[DFT (r2SCAN)] Pb2SiGe3 (Imm2), on the lattice of Sn2SiGe3: mean nearest-neighbour distance = 2.504 angstrom, avg. NN distance at the Pb site (4 neighbors) = 2.744 angstrom
[DFT (r2SCAN)] AuGaHf (101̄1) surface (P6̄m2), terminated by a half-occupied layer of Au over Ga: WF = 4.09 eV
[r2SCAN+D3(BJ)] orthorhombic silicon disulfide, -1.5% biaxial strain in the (010) plane: volume per atom = 23.8 Å^3/atom [experiment: unstrained SiS2 (Ibam): volume 24.96 Å³/atom (diffraction)]
[HISS] B₂Nb₄SbSn (P6̄m2), on the lattice of Nb4B2SnAs: electronic density of states near the Fermi level (within about 0.2 eV) = 0.225 states/eV per atom
[DFT (r2SCAN)] GdOs₂ (P6₃/mmc): σ_abs/V for a small spherical nanoparticle in water at λ = 400–700 nm = 11 μm²/μm³, σ_abs/V for a small spherical nanoparticle in water at λ = 700–1350 nm = 3.5 μm²/μm³
[MACE-MPA-0+D3(BJ) (machine-learned potential)] Na₂O₃U (C2/m): bulk modulus = 74 GPa
[DFT (r2SCAN)] HgO₇Rb₂V₂ (R3̄m): energy above the hull (EAH) = 57 meV atom⁻¹, crystal binding energy relative to isolated atoms = 4.73 eV/atom, density ρ = 4.12 g cm⁻³, formation energy with SOC = -2.126 eV/atom
[PBEsol+DMFT] Mn₂Ni₃Si (P6₃/mmc), aluminum incorporated on the silicon sublattice, 1 in 6: largest long-lived d-shell local moment in the paramagnetic state = 3.523 Bohr magnetons, largest instantaneous d-shell moment m_inst = 3.684 Bohr magnetons
[DFT (r2SCAN)] B₂Mg₃Rh₅ (P4/mbm): density ρ = 7.78 g cm⁻³, E_hull (compound itself excluded from the hull) = -34 meV atom⁻¹, crystal binding energy relative to isolated atoms = 5.07 eV/atom, density of states at the Fermi level = 0.29 per eV per atom
[r2SCAN+SOC] InAl3PSb3 (R3m), on the lattice of GaAl3PSb3: calculated band gap E_g = 0.63 eV
[r2SCAN shifted to the HSE06 gap] AsBa₃O₆ (Cmc2₁): energy at which direct absorption first reaches 10 per micrometre = 1.26 eV, limiting efficiency of a 0.5-micrometre-thick solar cell based on the direct absorption spectrum = 29.7 %
[DFT (r2SCAN)] Ga₆Mn₂P (I4/mcm), no spin: enthalpy of formation = 0.10 eV/atom
[DFT (r2SCAN)] CCo₄Ga₂Mn₂ (I4/mmm): electric field gradient (EFG) V_zz at manganese nuclei = -6.63 ×10²¹ V/m², Mn-site field-gradient asymmetry parameter = 0.00, Mn NQCC (absolute value) = 52.9 MHz, highest zero-field quadrupole resonance frequency of the Mn nuclei = 15.9 MHz, electric field gradient (EFG) V_zz at cobalt nuclei = 3.47 ×10²¹ V/m², Co-site field-gradient asymmetry parameter = 0.66
[DFT (r2SCAN)] PPd₂ (Fm3̄m): imaginary part of the dielectric constant due to interband transitions at 0.5 eV = 27, imaginary part of the dielectric constant due to interband transitions at 0.75 eV = 30, imaginary part of the dielectric constant due to interband transitions at 1 eV = 17, imaginary part of the dielectric constant due to interband transitions at 1.25 eV = 9.1, imaginary part of the dielectric constant due to interband transitions at 1.5 eV = 6.8, imaginary part of the dielectric constant due to interband transitions at 2 eV = 6.2
[DFT (r2SCAN)] Cu₁₅Pd₂Y₂ (R3̄m), neutral copper vacancy, site 18f at 0.3 0 0, Cu-rich: formation energy before relaxation = 1.01 eV, change in total magnetization = 0.0 Bohr magnetons
[hybrid DFT (HSE06)] CuGaSe₂(110)/GaP(110) junction: valence-band edge of CuGaSe₂ above that of GaP = 0.19 eV
[r2SCAN, with independent particles] Fe₅Ir₄ (I4/mmm): film extinction coefficient at 193 nm = 1.94, refractive index n of the film at 193 nm = 1.18, film thickness required to reach an optical density of 3 at 193 nm = 57 nm
[DFT (r2SCAN)] ZrCo3B2 (P6/mmm), Ga substituting for B, 1 in 12: substitutional energy = 0.94 eV
[DFT (r2SCAN)] Co₃La₃Sb (P2₁/m): La 5d partial density of states at the Fermi level per eV per La atom = 0.61, La 4f partial density of states at the Fermi level per eV per La atom = 0.068, Co 3d partial density of states at the Fermi level per eV per Co atom = 0.57, Sb 5s partial density of states at the Fermi level per eV per Sb atom = 0.015, Sb 5p partial density of states at the Fermi level per eV per Sb atom = 0.18
[DFT (r2SCAN)] Br₆Cs₂NaTi, (110) film, about 8 Å thick: calculated band gap E_g = 0.76 eV
[DFT (LDA)] GeVY (100) surface (P4/nmm), 5.8 Å film (remark: doubtful): WF = 3.81 eV
[r2SCAN+rVV10 with HSE06 band edges] CdTe₃Zn₂ (Cc), lithium incorporated on the cadmium sublattice, in the growth that favours it most: ΔE_f(q = 0) with the Fermi energy at the VBM = 0.89 eV, ΔE_f(q = -1) with the Fermi energy at the VBM = 0.95 eV
[SevenNet-0 (machine-learned potential)] Pb4Zn2Se3Te3 (C2/m), at 4.5 GPa: volume per atom = 26.6 Å^3/atom
[r2SCAN+U] Cl₄InPu (C2/c): energy above the hull (EAH) = 39 meV atom⁻¹, density ρ = 4.31 g cm⁻³